Compound, Space group, Case, Method, Remark, Result, measured
film of Au (111) on SnO2-terminated BaSnO3 (001), -, -, r²SCAN+rVV10, this method failed a lab check: a work of adhesion's change between two substrates, work of separation (WoS) 1.12 J m⁻²; interfacial work of adhesion (bounded above by 2γ of the metal) 1.12 J m⁻²; equilibrium contact angle 95 deg, -
trigonal Ag2BaMgO8V2, P-3, "F_{O}, 2d site at (1/3, 2/3, 0.98)", DD-RSH-CAM, -, charge-state transition level (+/0) referenced to the VBM 2.63 eV, -
orthorhombic BRu3, Cmcm, "(110)-oriented surface, 5.3-Å-thick slab", PET-OMAD-S (machine-learned potential), -, surface energy γ 3.5 J m⁻², -
amorphous Si63Sr21K16 oxide, -, -, r²SCAN+rVV10, a learned potential made the glass, electronic contribution to the dielectric constant 2.40; static permittivity ε_s 7.19, -
tetragonal Au5GaMg, P4/mmm, -, r²SCAN, -, avg. Bader charge (Mg) 1.65 e; avg. Bader charge (Au) -0.48 e; avg. Bader charge (Ga) 0.77 e, -
PbHf0.25Ti0.75O3/LaAl0.25Sc0.75O3 on LaAl0.25Sc0.75O3(001), -, -, a dielectric-dependent hybrid with spin–orbit coupling, -, valence-band offset (PbHf0.25Ti0.75O3 minus LaAl0.25Sc0.75O3) 0.929 eV; theoretical energy gap of PbHf0.25Ti0.75O3 2.501 eV; theoretical energy gap of LaAl0.25Sc0.75O3 6.285 eV, -
4H-carborundum, P63mc, -, r²SCAN, -, mean LO phonon frequency ω_LO 121 meV, -
cinnabar (HgS), P3221, -, HSEsol, -, theoretical band gap E_g 2.2 eV, band gap = 2.0 eV
orthorhombic Ca2GeSe3, Immm, holes, HSE06 with spin–orbit coupling, -, maximum power factor divided by relaxation time at room temperature 55 ×10¹⁰ W/(m K² s); maximum power factor divided by relaxation time at 600 K 87 ×10¹⁰ W/(m K² s); maximum power factor divided by relaxation time at 900 K 100 ×10¹⁰ W/(m K² s), -
ZrCu4Ag, F-43m, -, r²SCAN, -, volume per atom 14 Å3/atom, -
tetragonal As4BeCdGe2, I-4, -, r²SCAN+rVV10, -, formation energy -0.1 eV atom⁻¹, -
monoclinic As4Ga6NSb, Cm, "neutral Ga_{i}, 36-atom cell, μ_i = μ_i(pure element)", r²SCAN+SOC, doubtful: it includes the strain energy of another functional's geometry, energy of formation 0.6 eV, -